First-principles data

Crystal, Space group, Case, Theory, Volume [Å³/atom], expt.
BaAu2GeTe2Se2, C2, -, r2SCAN+rVV10, 30.2, -
C2H6N4Se2, P2_1/c, "biaxial ε∥ = +1.5%, (001) plane", HSE06+D3(BJ), 11.3, -
Sc6Fe2Ge, Immm, -, r2SCAN meta-GGA, 20.0, -
BaMgCu2P2, P-3m1, -1% biaxial strain in the (11-20) plane, HSE12s, 18.6, -
antiperovskite Ba3SnO, Pm-3m, "biaxial ε∥ = -1.5%, (001) plane", SCAN+rVV10, 31.4, unstrained Ba3SnO (Pm-3m): volume = 32.34 Å³/atom (diffraction)
CsCuO2, Cmcm, -, r2SCAN+U, 21.9, volume = 21.59 Å³/atom (diffraction)
Mn5B3, I4/mcm, -, r2SCAN meta-GGA, 9.1, -
Cs2NpI4Cl2, C2/m, -, r2SCAN+rVV10, 41.1, -
Hg7InS6Cl5, P-1, -, r2SCAN+D4, 25.5, "volume = 25.02 Å³/atom (293 K, diffraction)"
Na2LiGaF6, P21/c, -, r2SCAN meta-GGA, 10.8, -
Pb3ZrTi2O9, P4mm, -, MACE-MPA-0 (machine-learned potential), 14.7, -
Ca2Al5, C2/m, -, r2SCAN meta-GGA, 21.6, -
NbPt3, Pm-3m, uniaxial strain ε = +0.75% along [001], MACE-MPA-0 (machine-learned potential), 16.0, unstrained NbPt3 (P21/m): volume = 15.35 Å³/atom (diffraction)
CeFe2Si2, I4/mmm, -, SevenNet-l3i5 (machine-learned potential), 15.3, -
NaCoRuCl6, C2, -, r2SCAN+U, 22.8, -
Na2ZnSnS4, I-42m, -, r2SCAN meta-GGA, 24.8, -